r²SCAN+rVV10 gives BaAs2O6 in P-31m a density of 5.27 g/cm³, an energy above competing phases of -59 meV/atom and a cohesive energy of 4.80 eV/atom.
DFT-r2SCAN predicts that Ba4Pd3Si5 in Pmm2 has an energy of formation of -0.55 eV/atom.
Boltzmann equation in PET-MAD, on a structure that the potential relaxed and DFT didn't predicts that BiO6Sr2V in Cmc21 (temperature: 300) has a share of the lattice thermal conductivity that is tunnelling between modes at 300 K by the Boltzmann equation in a learned potential of 17 %, a share of the heat-carrying phonons' scattering that is by four-phonon collisions at 300 K by the Boltzmann equation in a learned potential of 12 % and a free path beyond which half of the heat is carried at 300 K by the Boltzmann equation in a learned potential of 15.7 nm.
DFT-r2SCAN gives PbO2 (lead dioxide) in Pnma a calculated band gap of 0.00 eV. Experimentally, PbO2 (β, P42/mnm) has an optical gap of 1.7 eV.
rev-vdW-DF2 predicts that In2LiRh in Fm-3m has a density of states within about 0.2 eV of the Fermi level of 0.396 states/eV per atom, a mean Fermi velocity of 8.510 10⁵ m/s, a shear modulus (Hill average) of 34.42 GPa, a Young's modulus (Hill average) of 91.71 GPa, an elastic constant C11 of 110.8 GPa and an elastic constant C12 of 81.40 GPa.
DFT-r2SCAN predicts that CaSnO3 in Pnma has an energy of formation of -2.50 eV/atom.
DFT-r2SCAN gives AlC2KO6 in R-3c a volume of 11.4 Å³/atom.
r²SCAN+rVV10 predicts that LiO4V2 spinel has a net moment of 0.43 μB/atom.
r²SCAN+rVV10 gives Cl5OPS in P21/m an energy of formation of -0.87 eV/atom.
DFT-HSE06 predicts that AlNaS4Si in I-4 has a calculated least direct gap of 4.89 eV.
r²SCAN+rVV10 gives Cs3RbS in Pm-3m a density of 2.54 g/cm³, an energy above competing phases of 138 meV/atom, a cohesive energy of 1.88 eV/atom and a states at Fermi level of 0.19 per eV per atom.
DFT-r2SCAN predicts that TlTaB2O6 in Cc has a density of 6.09 g/cm³, an energy above competing phases of 1 meV/atom and a cohesive energy of 6.50 eV/atom.
DFT-PBEsol predicts that rutile tin dioxide in P42/mnm ((001) plane strained biaxially by -0.8%) has an elastic constant C13 of 151.9 GPa, an elastic constant C33 of 403.9 GPa, an elastic constant C44 of 92.07 GPa, an energy relative to the unstrained cell of 1.557 meV/atom, a mean in-plane stress, positive in tension of -2.369 GPa and a Poisson's ratio (Hill average) of 0.310. Measurements on unstrained SnO2 (P42/mnm) find a C13 of 155.5 GPa (single crystal), a C33 of 449 GPa (single crystal, ultrasonic pulse superposition), a C44 of 103.1 GPa (single crystal, 300 K) and a Poisson's ratio of 0.291 (polycrystal, 293 K).
RPBE gives P on the Se site in PdSeTe in P3m1 (P doping level: 25%) a density of states within about 0.4 eV of the Fermi level of 0.392 states/eV per atom.
DFT-r2SCAN predicts that Al2CoNi3Zn2 in P4/mmm has a density of 7.55 g/cm³, an energy above competing phases of 10 meV/atom, a cohesive energy of 4.02 eV/atom and a states at Fermi level of 0.47 per eV per atom.
DFT-r2SCAN predicts that ZnIn2Se4 (zinc indium selenide) in Aem2 has a mean electron mass of 0.14 m_e.